First-principles data

compound & symmetry & system & method & remark & result & lab value \\
\hline
Pt$_{2}$CuIn & #123 & - & MACE-MPA-0 (machine-learned potential) & - & volume per atom 16 Å3/atom & - \\
B1 HfN & - & at 6 GPa & LDA & - & volume per atom 11 Å3/atom & HfN (Fm-3m) at ambient pressure: volume 11.53 Å³/atom (diffraction) \\
KLaSe$_{3}$ & #59 & - & HSE06 & - & calculated min. direct gap 2.27 eV & - \\
Y2C & R-3m & - & PBEsol & without LO-TO splitting & highest Γ-point phonon frequency 396 1/cm & - \\
KBeP & #187 & - & LAK & - & enthalpy of formation -0.6 eV per atom & - \\
Rh$_{14}$B$_{5}$ & #8 & - & r²SCAN & - & density 10.94 g/cm^3; energy above the convex hull of competing phases 45 meV atom⁻¹; E$_{coh}$ per atom 5.84 eV per atom; DOS at E$_{F}$ 1.08 per eV per atom & - \\
NaPF$_{6}$ & #225 & +4.5% biaxial strain in the (001) plane & CHGNet 0.3.0 (machine-learned potential) & - & energy relative to the unstrained structure 8.424 meV atom⁻¹; average of the two in-plane principal stresses (tension taken as positive) 1.754 GPa & - \\
VS$_{2}$ & - & free-standing 2D crystal, two layers, turned 180°, S over V & LDA & - & mean density of states in a window of roughly ±0.2 eV centred on E$_{F}$ 0.908 states/eV per atom; largest local magnetic moment (spin contribution) 0.011 Bohr magnetons; degree of spin polarisation around E$_{F}$ -3.71 % & - \\
Al$_{2}$NP & #160 & -0.8% biaxial strain in the (0001) plane & PBE+D3(BJ) & - & bulk modulus 119 GPa & - \\
brannerite-type MnV2O6 & C2/m & - & r2SCAN+rVV10 & - & net spin moment 0.0 Bohr magnetons per atom & - \\
cristobalite-type BPO$_{4}$ & - & - & r²SCAN & doubtful: it includes the strain energy of another functional's geometry & enthalpy of formation -2.5 eV per atom & - \\
KPdCrF6 & F-43m & - & r²SCAN & - & density 3.85 g/cm^3; energy above the convex hull of competing phases 29 meV atom⁻¹; E$_{coh}$ per atom 4.06 eV per atom & - \\
2H-WTe$_{2}$ & - & free-standing 2D crystal, 2 layers & rev-vdW-DF2 & - & cleavage energy E$_{cl}$ 0.4 J m⁻² & - \\
SnBiSbTe$_{4}$ & #160 & free-standing 2D crystal, 2 layers & rev-vdW-DF2 & - & ⟨d$_{NN}$⟩ 3.098 angstrom; thickness d from the bottommost to the topmost atom 25.14 angstrom; average layer-to-layer distance 13.95 angstrom & - \\
Sb$_{3}$GaSe$_{4}$Te$_{2}$ & #8 & free-standing 2D crystal, 2 layers & LDA & - & cleavage energy E$_{cl}$ 0.3 J m⁻² & - \\
Ti$_{2}$Ag$_{2}$Al & #139 & wavelength: 300, thickness: 10 & PBEsol, from the optical spectrum & - & Drude plasma frequency 4.09 eV & - \\
RbAuTe & #51 & - & r2SCAN+rVV10 & - & electron density-of-states effective mass 0.58 mₑ; electron effective mass in the lightest direction 0.20 mₑ; heaviest principal electron mass 0.87 mₑ; CB to CB+1 separation ΔE at the CBM k-point 1.07 eV; hole density-of-states effective mass 0.75 mₑ; minimum eigenvalue of the hole effective-mass tensor 0.54 mₑ & - \\
NbVCN & #156 & - & PBEsol & - & enthalpy of formation -0.7 eV per atom & - \\
Tl$_{3}$CrO$_{3}$ & #176 & - & r²SCAN & - & density 7.79 g/cm^3; energy above the convex hull of competing phases 33 meV atom⁻¹; E$_{coh}$ per atom 3.87 eV per atom & - \\
K$_{4}$TiSiS$_{6}$ & #8 & - & r²SCAN & - & enthalpy of formation -1.4 eV per atom & - \\
ScAl$_{2}$N$_{3}$ & #119 & - & PBE & - & electron effective mass m* 0.47 mₑ & - \\
PbTiSe2 & R-3m & - & r²SCAN & - & enthalpy of formation -1.0 eV per atom & - \\
Sn$_{2}$HfGeSi$_{2}$N$_{8}$ & #8 & - & MACE-MPA-0 (machine-learned potential) & - & enthalpy of formation -0.4 eV per atom & - \\
ordered Hf$_{0.5}$Ti$_{0.25}$Zr$_{0.25}$O$_{2}$ & #38 & - & PBEsol & - & density 8.097 g/cm^3; ⟨d$_{NN}$⟩ 2.009 angstrom; lattice parameter a 3.530 angstrom; b-axis lattice constant 7.046 angstrom; length of lattice vector c 10.29 angstrom; mean Hf–neighbor distance (8 nearest neighbors) 2.211 angstrom & - \\